First-principles data

NaAg3Al2 in P6/mmm by r²SCAN → average volume per atom 19.5 Å³/atom
NiPt3 in I4/mmm by r²SCAN → main component V_zz of the EFG tensor at Ni -1.62 ×10²¹ V/m², Ni quadrupolar asymmetry parameter η_Q 0.00, size of the Ni NMR quadrupolar coupling C_Q 6.34 MHz, highest-frequency Ni NQR line 3.17 MHz
RbK2TlBr4 in P2/m, +3.6% (001) biaxial strain, out-of-plane dimension fixed by GGA-PBEsol → frequency of the lowest Γ-point optical mode (negative values denote imaginary frequencies) 26.47 cm⁻¹, average ε_∞ 2.962, directionally averaged long-wavelength refractive index 1.721
MgInGaSe4 in I-4, calculated at 600 K by r2SCAN+rVV10 → lattice thermal conductivity along the a axis 2.0 W/(m·K), b-direction phonon thermal conductivity k_ph 2.0 W/(m·K), lattice thermal conductivity κ_l in the c direction 3.0 W/(m·K)
AgGa5S8 in P-42m by r²SCAN → n_o 2.372, refractive index n_c (E ∥ c) 2.375
MoPt3Cu2 in P4/mmm by r²SCAN → density of states within about 0.2 eV of the Fermi energy 0.559 states/eV per atom, intraband plasma frequency ω_p (isotropic average) 5.627 eV, Drude plasma frequency for light polarized in the basal plane 6.091 eV, intraband plasma energy for polarisation parallel to the c axis 4.559 eV, mean ρ_0 × λ over crystal directions 8.997 10⁻¹⁶ Ω m², ρλ perpendicular to the c-axis 7.546 10⁻¹⁶ Ω m²
PtSe in P42/mmc by GGA-PBEsol → compression modulus 120 GPa
C6H12BNO6 in C2221 by r2SCAN+rVV10 → main component V_zz of the EFG tensor at B -0.98 ×10²¹ V/m², B quadrupolar asymmetry parameter η_Q 0.33, size of the B NMR quadrupolar coupling C_Q 0.966 MHz, highest-frequency B NQR line 0.492 MHz, main component V_zz of the EFG tensor at N 0.16 ×10²¹ V/m², N quadrupolar asymmetry parameter η_Q 1
Sr2PdCu2 in C2/c by r²SCAN → C_abs/V of a small sphere in water (400–700 nm) 26 μm²/μm³, C_abs/V of a small sphere in water (700–1350 nm) 8.1 μm²/μm³
Ba2NbWN5 in Cmc21 by r²SCAN → 2p-projected electron count per N site in the occupied bands 4.2, nitrogen 2p band centre (filled states only, valence band top at zero) -2.14 eV
Sb2SeS2 in C2/m by HSE06 + SOC → Seebeck coefficient α (undoped, direction of maximum σ, T = 900 K) -280 μV K⁻¹, intrinsic S at T = 900 K along the principal axis with the second-largest σ -80 μV K⁻¹, Seebeck coeff. (intrinsic, 3rd most conductive direction, 900 K) -460 μV K⁻¹
Sr2ZnSnS5 in Cmc21, 119Sn Mössbauer spectrum by r²SCAN → Sn Mössbauer isomer shift with respect to CaSnO3 or SnO2 1.18 mm/s, ΔE_Q(Sn) 0.71 mm/s, main component V_zz of the EFG tensor at Sn -8.42 ×10²¹ V/m², Sn quadrupolar asymmetry parameter η_Q 0.36
Ho2Sn2O7 in Fd-3m by r²SCAN → mass per unit volume 8.13 g cm⁻³, signed distance to the hull of all other phases (positive above) -59 meV/atom
InP (indium phosphide), substitutional Cu impurity at the In site (Cu_In), growth conditions most conducive to defect formation by r2SCAN+rVV10 with HSE06 band edges (remark: further charges may be stable) → formation energy for E_F in the middle of the band gap 1.50 eV
RbKTlCl3 in P21/m by r2SCAN+rVV10 → effective mass of electrons along the crystallographic b axis 0.49 m_0, effective mass of electrons along the crystallographic a axis 6.2 m_0
Li2TeO4 (lithium tellurate) in P4122 by r²SCAN → E_above_hull 0.0 meV/atom, cohesive energy of the solid 4.08 eV per atom, mass per unit volume 4.51 g cm⁻³, spin-orbit-corrected formation energy per atom -1.670 eV per atom; vs observed: density = 4.48 g/cm³ (tetragonal, distorted inverse spinel, measured density)
PI3 (phosphorus triiodide) in P63 by r2SCAN+rVV10 → enthalpy of formation -0.05 eV per atom; vs observed: formation enthalpy = -10.9 kcal/mol (298 K, relative to white phosphorus)
RbRe3Cl10 in C2/m by r2SCAN+rVV10 → average volume per atom 25.2 Å³/atom
MnCu4Al in Cmmm by r²SCAN → plasma energy 6.69 eV, √⟨v_F²⟩ 9.00 ×10⁵ m/s, interconnect figure of merit ρλ 10.5 ×10⁻¹⁶ Ω m², lowest plasma frequency ω_p 6.04 eV, max. plasma freq. 7.05 eV, ρ × λ (best axis) 9.26 ×10⁻¹⁶ Ω m²
Nb2Au3 in I4/mmm by r²SCAN → elastic shear modulus 56 GPa, elastic modulus 151 GPa
MgIn2TiO6 in R3 by r²SCAN (remark: signs depend on the cell's orientation) → electrooptic constant r33 -6.06 pm/V, electrooptic constant r13 -3.23 pm/V, electrooptic constant r11 -2.86 pm/V, electrooptic constant r51 -1.60 pm/V, electrooptic constant r22 0.45 pm/V, electrooptic constant r41 0.34 pm/V
TiBr2F in Immm by r2SCAN+U+rVV10 → enthalpy of formation -2.22 eV per atom
MgAgP in F-43m by HSE → theoretical band gap 0.74 eV
ZnIn2GaSn2 in Ibam by r²SCAN → theoretical band gap 0.00 eV
CuBSeS in Cc, (221) surface, ending in Se over CuB2SeS, from the bulk band edges by r²SCAN → surface IP 5.14 eV
Ti3VFe8 in R3m by r²SCAN → main component V_zz of the EFG tensor at V 0.27 ×10²¹ V/m², V quadrupolar asymmetry parameter η_Q 0.00, size of the V NMR quadrupolar coupling C_Q 0.334 MHz, highest-frequency V NQR line 0.072 MHz
Eu3S4 in I-43d by vdW-DF3-opt2 → average volume per atom 21.8 Å³/atom; vs observed: volume = 20.52 Å³/atom (diffraction)
YScOSe2 in P4/nmm by r2SCAN shifted to the HSE06 gap → theoretical energy difference ΔE (absorption onset minus band gap) 1.10 eV, photon energy at which the direct absorption coefficient reaches 10 μm⁻¹ 2.71 eV, direct absorption coefficient at 589 nm 1.0 per μm, photovoltaic efficiency limit of a 0.5 μm film from direct optical transitions 8.7 %
ZnPuF6·3H2O in C2/c by r²SCAN → E_above_hull 0.0 meV/atom, cohesive energy of the solid 4.08 eV per atom, mass per unit volume 4.83 g cm⁻³, spin-orbit-corrected formation energy per atom -2.180 eV per atom
Ga4Sb3As in I-42m, Mg on Ga's site by DD-RSH-CAM → (−/0) thermodynamic transition level above the valence band edge 0.02 eV, (−/0) thermodynamic transition level below the conduction band edge 0.92 eV
CaPtAs2 in P2/m by HSE → bandgap calculated with spin–orbit coupling (SOC) 0.00 eV
CoV3O8 in P1, calculated at 300 K by r2SCAN+U → percentage ratio of third-order to harmonic forces under classical thermal sampling 15, 100 × τ_4ph⁻¹/τ_total⁻¹ for heat-carrying modes 9, percentage of κ_lat carried by phonon coherences 15